Simulation summary

We ran PET-MAD-S 1.6 (machine-learned potential) on Au<sub>3</sub>Ag<sub>2</sub>In<sub>2</sub> [P-1, triclinic] and found that its K<sub>0</sub> is 81 GPa.
When LiAlS<sub>2</sub> [I-42d, tetragonal] is calculated with PET-MAD-S 1.6 (machine-learned potential), the K<sub>0</sub> is 47 GPa.
When Ti<sub>3</sub>MgC [Pm-3m, cubic] is calculated with DFT-PBEsol, the K<sub>0</sub> is 141 GPa.
When Cs<sub>2</sub>HfTe<sub>3</sub>O<sub>12</sub> [R-3m, rhombohedral] is calculated with DFT-r2SCAN, the K<sub>0</sub> is 124 GPa.
When Li<sub>2</sub>Al<sub>2</sub>CrSbO<sub>8</sub> [Cm, monoclinic] is calculated with r2SCAN+U, the K<sub>0</sub> is 172 GPa.
When MgSc3Pd2 [P4/mmm] is calculated with MACE-MPA-0 (machine-learned potential), the K<sub>0</sub> is 65 GPa.
When Cu<sub>2</sub>ZnSiSeS<sub>3</sub> [Cm, monoclinic] is calculated with DFT-r2SCAN, the K<sub>0</sub> is 84 GPa.
We ran DFT-r2SCAN on Sc3Cu2Al7 [R-3m] and found that its K<sub>0</sub> is 102 GPa.
When Sc<sub>2</sub>HfRh<sub>3</sub>Si<sub>3</sub> [Amm2, orthorhombic] is calculated with DFT-r2SCAN, the K<sub>0</sub> is 177 GPa.
When Ba<sub>4</sub>Mn<sub>2</sub>O<sub>7</sub> [Cmce, orthorhombic] is calculated with DFT-r2SCAN, the K<sub>0</sub> is 96 GPa.
When Ta5NbC4 [C2/m] is calculated with DFT-r2SCAN, the K<sub>0</sub> is 273 GPa.
When LiCuFeSnS<sub>4</sub> [Pm, monoclinic] is calculated with DFT-r2SCAN, the K<sub>0</sub> is 42 GPa.
When Sc<sub>8</sub>MnCu<sub>2</sub> [C2/m, monoclinic] is calculated with MACE-MPA-0 (machine-learned potential), the K<sub>0</sub> is 66 GPa.
We ran DFT-r2SCAN on Ti5Ru [P4/mmm] and found that its K<sub>0</sub> is 132 GPa.
We ran B3LYP on C54-TiSi<sub>2</sub> and found that its K<sub>0</sub> is 135 GPa. Experiment gives it a bulk modulus of 148.9 GPa (single crystal, Hill average of Nakamura's measured elastic constants).
When CsCe(BO<sub>3</sub>)F<sub>2</sub> [P-1, triclinic] is calculated with r2SCAN+rVV10, the K<sub>0</sub> is 32 GPa.